Computed values

1. RbCoInCl6 (space group C2): HSE06 sizes of the largest moments within atomic spheres (Co) 2.69 μB
2. AlZnRh₂Y₂ (space group #72): r2SCAN shear modulus 26.4 GPa, Young's modulus 72.8 GPa, Poisson ratio 0.38, density 6.84 g/cm³, hydrostatic bulk modulus 101 GPa, universal anisotropy index 0.43
3. RhSF (space group #156), N substitutional on S (N_S): r2SCAN+rVV10 with HSE06 band edges unpaired electrons (charge +1) 0.00, unpaired electrons (charge 0) 1, unpaired electrons (charge -1) 0.00
4. ZnLiPO₄ (space group #9): r2SCAN static dielectric constant 5.6
5. Sn₂Sr₂AsP (space group #99): PBEsol+SOC plasma energy 4.0 eV, root mean square Fermi speed 0.79 ×10⁶ m/s, states of both spins at Fermi level 0.28 per eV per atom, electron phonon coupling lambda 0.48, transport electron phonon coupling 0.54, phonon energy below which half of the transport coupling lies 8.6 meV
6. Bi₃Ho₅ (space group #62): r2SCAN+rVV10 mean Bader basin volume (Ho) 21.0 Å³, mean Bader basin volume (Bi) 40.6 Å³
7. Y2HfO5 (space group C2/c): r2SCAN nearest neighbours (Hf–O) 2.08 Å, nearest neighbours (Y–O) 2.17 Å
8. YCeTl₂S₄ (space group #10): r2SCAN+rVV10 calculated least direct gap 0.81 eV, calculated band gap with spin-orbit coupling 0.67 eV
9. C₉H₁₄Br₄ (space group #2): HSE06 calculated least direct gap 4.85 eV, calculated band gap with spin-orbit coupling 4.73 eV
10. Ce₂SrS₄ (space group #122): HSE06 calculated least direct gap 3.13 eV
11. ZrNp₃Tl₃S₈ (space group #166): r2SCAN+rVV10 mean electron effective mass 0.53 electron masses
12. PtNb₂Se₄S₂ (space group #12): r2SCAN+rVV10 nearest neighbours (Pt–Se) 2.45 Å, nearest neighbours (Nb–S) 2.50 Å
13. 2H-WS2 (space group P63/mmc), interstitial Fe: DD-RSH-CAM transition level above valence band (+1/0) 1.58 eV, transition level below conduction band (+1/0) 0.04 eV
14. Pt₄CrCa₂Ge₃ (space group #115): r2SCAN net magnetic moment 0.00 μB per atom
15. RhMnGeO₆ (space group #102): r2SCAN+U net magnetic moment 0.22 μB per atom
16. U₂CuBa₃S₉ (space group #8): r2SCAN+rVV10 band centre from the valence band top (filled shells, U 5f) -1.00 eV, electrons per atom (filled shells, S 3p) 4.7, band centre from the valence band top (filled shells, S 3p) -2.28 eV
17. GaAg₆Ca₂ (space group #166): r2SCAN bulk modulus 70 GPa
18. Ru₃FeO₆ (space group #65): HSE06 calculated band gap 0.00 eV
19. HfGe₂F₈ (space group #12): r2SCAN+rVV10 quadrupole coupling size (Ge) 101 MHz, highest NQR line (Ge) 16.8 MHz
20. SnIn₃Pt₃PdTi₄Li₃ (space group #8), start: r²SCAN: G₀W₀@r2SCAN least direct gap by G0W0 from r2SCAN 1.00 eV, excess of the least direct gap over the band gap by G0W0 from r2SCAN 0.05 eV
21. Zn7Al2 (space group P-31m): r2SCAN nearest neighbours (Zn–Zn) 2.69 Å, nearest neighbours (Zn–Al) 2.74 Å
22. RhNiBa₂Si₂ (space group #115): r2SCAN+rVV10 net magnetic moment 0.00 μB per atom
23. AuRbCl₄ (space group #15): HSE06 calculated least direct gap 3.19 eV, calculated band gap with spin-orbit coupling 3.15 eV, calculated least direct gap with spin-orbit coupling 3.15 eV [measured: optical gap 2.37 eV (layered ABX4 type, monoclinic, powder absorption spectroscopy)]
24. GaCo₂Ge (space group #225): MACE-MPA-0 (machine-learned potential) formation energy -0.18 eV per atom
25. Na2Mn2PdO6 (space group C2/m): HSE06 calculated band gap 2.56 eV
26. NaCa₄B₃O₉ (space group #40): r2SCAN formation energy -3.01 eV per atom
27. CrCuCsF₆ (space group #74): r2SCAN+U energy above hull 0.0 meV/atom, density 4.38 g/cm³
28. Ta₂FeBa₃O₉ (space group #164), +3% biaxial strain in the (0001) plane: CHGNet 0.3.0 (machine-learned potential) energy relative to the unstrained cell 15.47 meV/atom, mean in-plane stress, positive in tension 5.681 GPa
29. Sn₃Cu₂La₂ (space group #63): r2SCAN absorption of a small sphere in water (400 to 700 nm) 13 μm²/μm³, absorption of a small sphere in water (700 to 1350 nm) 4.6 μm²/μm³
30. C₆H₄N₂O₇ (space group #4): r2SCAN+rVV10 bulk modulus 21 GPa
31. UTl₂CsBr₆ (space group #14): r2SCAN+U sizes of spin moments (with spin-orbit coupling, U) 2.67 μB, net spin moment (with spin-orbit coupling) 2.90 μB per formula unit
32. Cu2CoF8 (space group P-1): r2SCAN+U+rVV10 energy above hull 84 meV/atom, density 4.36 g/cm³